Crystal & Symmetry & System & Theory & Remark & Result & experimental value \\
\hline
Mg4ScY5 & P4/mmm, No. 123 & - & DFT-r2SCAN & - & resistivity times mean free path along worst axis 117 ×10⁻¹⁶ Ω m² & - \\
caesium antimony iodide (Cs3Sb2I9) & P-3m1, No. 164 & - & DFT (LDA) & - & volume 41.6 Å³/atom & volume 46.04 Å³/atom (diffraction) \\
Al3Ca4Ge & Pmm2, No. 25 & - & DFT-r2SCAN & - & shear modulus 23.7 GPa; Young's modulus 59.2 GPa; Poisson ratio 0.25; density 2.37 g/cm³; hydrostatic bulk modulus 37.5 GPa; universal anisotropy index 1.1 & - \\
CuGa2Te4 & P-42m & - & DFT-PBEsol & - & lowest optical phonon at the zone centre (negative if imaginary) 55.17 cm⁻¹; reflectance at 589 nm 32.69 %; refractive index at 589 nm 3.411; extinction coefficient at 589 nm 0.901; refractive index at 193 nm 1.460; extinction coefficient at 193 nm 2.265 & - \\
Mn4La3BaO12 & Im-3m, No. 229 & - & r2SCAN+U & - & field gradient Vzz (Ba) 0.00 ×10²¹ V/m²; field gradient Vzz (La) 5.90 ×10²¹ V/m²; field gradient's asymmetry (La) 0.00; quadrupole coupling size (La) 29.4 MHz; highest NQR line (La) 6.30 MHz; field gradient Vzz (Mn) 0.74 ×10²¹ V/m² & - \\
HfCo4Ag & F-43m & - & DFT-r2SCAN & - & reflectance (450 nm) 53 %; reflectance (550 nm) 56 %; reflectance (633 nm) 62 %; reflectance (650 nm) 63 % & - \\
Pd2Ni6LaCaB2 & P6/mmm, No. 191 & - & DFT-r2SCAN & - & formation energy -0.43 eV/atom & - \\
Cu2Fe3VP6O24 & P1, No. 1 & - & r2SCAN+U & - & elastic constant (C45) 6.0 GPa; elastic constant (C46) 0.1 GPa; elastic constant (C56) 7.3 GPa & - \\
Ga2Ba3Si2 & Immm, No. 71 & - & DFT-r2SCAN & metallic, and in good metals electrons carry most of the heat & bulk over shear modulus 1.54; longitudinal sound speed 3.88 km/s; transverse sound speed 2.29 km/s; mean sound speed 2.53 km/s; Debye temperature 241 K; minimum lattice thermal conductivity 0.48 W/(m K) & - \\
InZnYCa & P4mm, No. 99 & - & DFT-r2SCAN & - & unscreened plasma energy of free electrons 4.41 eV; least unscreened plasma energy over polarisations 3.79 eV; lowest plasmon 12.07 eV; sunlight absorbed by an opaque piece 42 %; daylight through a 10 nm film 22 %; width of hyperbolic range 0.00 eV & - \\
MgHfAu2 & P4/mmm & - & DFT-r2SCAN & - & magnetic moment 0.15 μB/atom & - \\
Si2(CN2)N2 & Aea2 & Al on Si's site & r2SCAN with HSE06 band edges & further charges may be stable & unpaired electrons (charge 0) 1; unpaired electrons (charge -1) 0.00 & - \\